Simulation summary

Crystal; Space group; Case; Functional; Remark; Result; experimental value
GeGaSbSe; P3m1; sheet, 2-layer-thick film; PET-OMAD-S+D3(BJ) (machine-learned potential); -; cleavage energy 0.56 J/m2; -
TlNbOI₄; C2; carriers: holes; HSE06; -; "hole mass in HSE06, in the lightest direction 0.28 mₑ; hole mass in HSE06, in the heaviest direction 0.99 mₑ; assured density-of-states mass of the holes in HSE06 0.55 mₑ; complexity factor of the holes in HSE06 1.1; assured complexity factor of the holes in HSE06 1.1; least vertical distance from the holes' band to the next, near its edge, in HSE06 0.31 eV"; -
KSrPO₄; Pnma; -; r²SCAN; -; "gap slope with pressure 100 meV/GPa; calculated gap slope with log volume -6.98 eV; calculated least direct gap slope with log volume -6.98 eV; hydrostatic bulk modulus 69.6 GPa"; bulk modulus = 60 GPa (orthorhombic, high-pressure powder XRD)
Cs2CaZn2O4; C2/m; -; r²SCAN; -; calculated least direct gap 2.78 eV; -
SrIr2GeSi; I4mm; -; r²SCAN; metallic, and in good metals electrons carry most of the heat; "bulk over shear modulus 1.32; longitudinal sound speed 4.60 km/s; transverse sound speed 2.82 km/s; mean sound speed 3.11 km/s; Debye temperature 351 K; minimum lattice thermal conductivity 0.82 W/(m K)"; -
Li₂MnOF₃; P4₁; -; r2SCAN+U; -; "other spins edge below the valence band top 1.33 eV; other spins edge above the conduction band bottom 1.86 eV"; -
InAsO4; Cmcm; no spin; r2SCAN+rVV10; -; "density 5.46 g/cm³; cohesive energy 4.49 eV/atom"; -
Bi₂SiO₅; C2/c; -; r2SCAN shifted to the HSE06 gap+SOC; -; "onset of direct absorption at 1 per μm 3.79 eV; calculated onset above band gap 0.04 eV; onset of direct absorption at 10 per μm 3.98 eV; direct absorption at 589 nm 0.00 per μm; efficiency of an ideal solar cell 0.5 μm thick by direct absorption 0.3 %"; -
BP(110) (F-43m)/HfO₂(100) (P4₂/nmc) heterojunction; -; -; r2SCAN+rVV10 with HSE06 band edges; -; "valence offset (film less substrate) 3.81 eV; conduction offset (film less substrate) -0.543 eV"; -
chalcopyrite Ga₂AsP; I-42d; 600 K; r²SCAN; -; "cubic forces at classical thermal displacements percent of harmonic 23; four phonon percent of heat carrying phonons scattering 16; tunnelling percent of conductivity 1"; -
ZnSe(110) (F-43m)/LaTaO₄(100) (P2₁/c) heterojunction; -; -; r2SCAN+rVV10 with HSE06 band edges; -; "valence offset (film less substrate) 2.71 eV; conduction offset (film less substrate) 0.0575 eV"; -
Sc₃ZnN; Cmmm; -; r²SCAN; -; "elastic constant (C11) 204 GPa; elastic constant (C12) 30.2 GPa; elastic constant (C13) 56.0 GPa; elastic constant (C22) 199 GPa; elastic constant (C23) 61.4 GPa; elastic constant (C33) 212 GPa"; -
Cu₅Sn; R32; -; SCAN; -; density of states within about 0.2 eV of the Fermi level 0.273 states/eV per atom; -
MnPt₂Zn; P4/mmm; -; r²SCAN; -; "electrons per atom (filled shells, Mn 3d) 5.5; band centre from the Fermi level (filled shells, Mn 3d) -2.99 eV; electrons per atom (filled shells, Pt 5d) 9.2; band centre from the Fermi level (filled shells, Pt 5d) -3.49 eV; electrons per atom (filled shells, Zn 3d) 10; band centre from the Fermi level (filled shells, Zn 3d) -7.39 eV"; -
Cu₃Ru₄O₁₂; Im-3; -; r²SCAN; -; "shear modulus 109 GPa; Young's modulus 284 GPa; Poisson ratio 0.30; density 6.61 g/cm³; hydrostatic bulk modulus 241 GPa; universal anisotropy index 0.48"; -
Au13Al5; C2/m; -; r²SCAN; -; energy of formation -0.23 eV/atom; -
Nd(OH)₂Cl; P2₁/m; -; r²SCAN; -; "electron density of states mass 0.97 m_e; effective density of conduction states at 300 K 2.4e+19 per cm³; distance to the next conduction band 0.65 eV; hole mass 1.7 m_e; hole density of states mass 1.8 m_e; effective density of valence states at 300 K 6.2e+19 per cm³"; -
Mg₄Zn₃; P6/mmm; -; r²SCAN; -; "absorption of a small sphere in water (400 to 700 nm) 6.1 μm²/μm³; absorption of a small sphere in water (700 to 1350 nm) 1.7 μm²/μm³"; -
NbPdB; Cmcm; (010) surface; the study of adsorption in the RPA (on RPBE's orbitals and structures); -; energy of CO on one atom less that at its best other site, in the RPA 0.15 eV; -
Pb₄ZnS₄Te; Imm2; -; r2SCANh; -; calculated band gap 0.71 eV; -
BaMg₂Au; Cmcm; -; PBEsol; -; lowest optical phonon at the zone centre (negative if imaginary) 50.50 cm⁻¹; -
Lu₂Ti₂O₅Se₂; I4/mmm; -; r²SCAN; -; electron mass (in the ab plane) 0.61 m_e; -
Ba₃Ir₄In₄; I-43m; -; r²SCAN; metallic, and in good metals electrons carry most of the heat; "bulk over shear modulus 2.41; longitudinal sound speed 3.66 km/s; transverse sound speed 1.89 km/s; mean sound speed 2.12 km/s; Debye temperature 213 K; minimum lattice thermal conductivity 0.47 W/(m K)"; -
C13H17BrClNO2; P21; -; r2SCAN+rVV10; -; "electrons per atom (filled shells, N 2p) 3.5; band centre from the valence band top (filled shells, N 2p) -2.95 eV; electrons per atom (filled shells, Br 4p) 5.1; band centre from the valence band top (filled shells, Br 4p) -1.52 eV; electrons per atom (filled shells, Cl 3p) 5.2; band centre from the valence band top (filled shells, Cl 3p) -2.19 eV"; -